First-principles data

[r2SCAN] AgF6V (P4_2/mcm) (remark: has imaginary modes): electronic permittivity = 4.02, refractive index = 2.00, birefringence = 0.030, reflectance below the gap = 0.112, electronic polarisability = 12.5 Å³ per formula unit, highest polar longitudinal frequency = 729 cm-1
[HSE06] C (Fd-3m), Al–C complex (Al_{C}–C_{i}) (remark: Al_C–C_i(+3) has rearranged away from the named sites; Al_C–C_i(+3) may not be converged; shallow levels aren't counted): highest stable charge = 3 e
[r2SCAN] Ti7VRu16Ge8 (Fm-3m): energy of formation = -0.72 eV per atom
[HSE06] As4CuH10O16 (P-1): sizes of the largest moments within atomic spheres (Cu) = 0.78 μB
[r2SCAN] Ga2SbY (P4/mmm), As at the Sb position (As_{Sb}), 1 in 8: density of states within about 0.4 eV of the Fermi level = 0.345 states/eV per atom
[r²SCAN+rVV10] Mn2TaS6 (C2/m), (10-1) surface, ending in 2 S over 4 S: moment within spheres of topmost atoms (Mn) = 3.10 μB
[r2SCAN] Pd8Zn (I4/mmm): electrons per atom (filled shells, Pd 4d) = 9.3, band centre from the Fermi level (filled shells, Pd 4d) = -2.54 eV, electrons per atom (filled shells, Zn 3d) = 10, band centre from the Fermi level (filled shells, Zn 3d) = -6.89 eV
[r²SCAN+rVV10] Br6NpZn (P-31m): distance to the next valence band of its spin = 0.04 eV
[r2SCAN] BBiO3 (P2_1/c): hole Frohlich coupling = 3.19, hole polaron binding = 181 meV, hole polaron mass = 2.4 m_e, mean longitudinal polar phonon = 54 meV
[PBEsol] FeSb2O6 (P42/mnm): plasma energy (carriers by spin, majority) = 1.4 eV, states at Fermi level (carriers by spin, majority) = 0.017 per eV per atom, electron phonon coupling lambda (carriers by spin, majority) = 0.09, transport electron phonon coupling (carriers by spin, majority) = 0.10, plasma energy (carriers by spin, minority) = 1.1 eV, states at Fermi level (carriers by spin, minority) = 0.22 per eV per atom
[PBEsol+DMFT] As2C2MnTi3 (P3m1), neutral vacant Ti site (Va_{Ti}) (site 2 of 3), 32-atom cell: largest lasting moment of a d shell in the paramagnet = 1.672 μB, largest instantaneous moment of a d shell = 2.442 μB
[r2SCAN] Hf4Mo3Nb4Ta (I4mm): volume = 18.6 Å³ per atom
[PBEsol] Nb2Ti3Zn (Cmmm), on the lattice of Ti3Mo2Zn (remark: doubtful): resistivity at 300 K = 60.0 μΩ cm
[r²SCAN+rVV10] Hg3Rh (010) (Cmmm): surface energy = 0.55 J/m²
[r2SCAN] B2Be2CaFKO6 (P-31c), at 600 K: median free path (heat carriers) = 2.2 nm, median speed (heat carriers) = 3.2 km/s, median lifetime (heat carriers) = 0.95 ps
[PBEsol] BiNaS2 (Cmmm): mean electron mass = 0.14 electron masses
[HSE06+D3] Cu4O3 (I41/amd): calculated band gap = 2.55 eV [lab value: Cu4O3 (paramelaconite, I41/amd): optical gap 1.75 eV (298 K, approximate, sputtered film, direct allowed transition assumed, Tauc plot)]
[r2SCAN] BFe3Pt (Pm-3m): energy of formation = 0.04 eV per atom
[B3LYP] Ca12Al14O33 (I-4): volume = 14.8 Å³ per atom
[r2SCAN] AlGaN2 (P3m1), at 600 K: lattice thermal conductivity = 74 W/(m K), isotopically pure lattice thermal conductivity = 76 W/(m K), lattice thermal conductivity in 100 nm grains = 32 W/(m K), lattice thermal diffusivity = 22 mm²/s, isochoric heat capacity = 3.36 MJ/(m³ K), heat capacity weighted anharmonic linewidth percent of frequency = 0.74
[r²SCAN with HSE06 band edges] B3O9RbZn4 (P2/c), Be at the B position (Be_{B}), site 2f at 0.5 0.65 0.25, in the growth that favours it most (remark: further charges may be stable): formation energy with Fermi level in mid gap = 1.15 eV
[r2SCAN] Ir2LaMg5 (Immm), 193Ir Mössbauer resonance: isomer shift against Ir metal (Ir) = 1.68 mm/s
[r²SCAN+rVV10] O4SSn (P-1): volume = 14.3 Å³ per atom [lab value: O4SSn (Pnma): volume 13.87 Å³/atom (diffraction)]
[r2SCAN] Ga2Pd2SrY (P-3m1): permittivity at 633 nm (ε1) = -6.1, permittivity at 633 nm (ε2) = 8.0
[r²SCAN+U] Ni6O7 (P-1): shear modulus = 93 GPa, Young's modulus = 237 GPa
[rMS-RPBEl] YIn2AlN4 (Pm): mean electron mass = 0.14 electron masses
[r2SCAN] NpV2PoO8 (Imm2): cohesive energy = 5.67 eV/atom, density = 6.64 g/cm³, formation energy with spin-orbit coupling = -2.397 eV/atom
[r2SCAN] CuMg2Pd4Sb (R-3m): nearest neighbours (Mg–Pd) = 2.61 Å, nearest neighbours (Pd–Cu) = 2.67 Å, nearest neighbours (Pd–Sb) = 2.75 Å
[rVV10] CdFO2Sb (P2_1/m), free-standing 2D crystal, 2 layers: surface electron affinity = 4.37 eV
[r2SCAN] Al2Bi5O12 (C2/m): volume = 13.2 Å³ per atom
[r²SCAN+rVV10] glassy ZrSiOx (Zr:Si = 70:30) (remark: a learned potential made the glass; this method failed its lab check; its conductivities tend to be low): Allen-Feldman thermal conductivity (100 K) = 0.434 W/(m K), Allen-Feldman thermal conductivity (150 K) = 0.607 W/(m K), Allen-Feldman thermal conductivity (200 K) = 0.730 W/(m K), Allen-Feldman thermal conductivity (250 K) = 0.817 W/(m K), Allen-Feldman thermal conductivity (400 K) = 0.960 W/(m K), Allen-Feldman thermal conductivity (500 K) = 1.01 W/(m K)
[r²SCAN+rVV10] Pr(NH2SO3)3·2H2O (P-1): volume = 10.1 Å³ per atom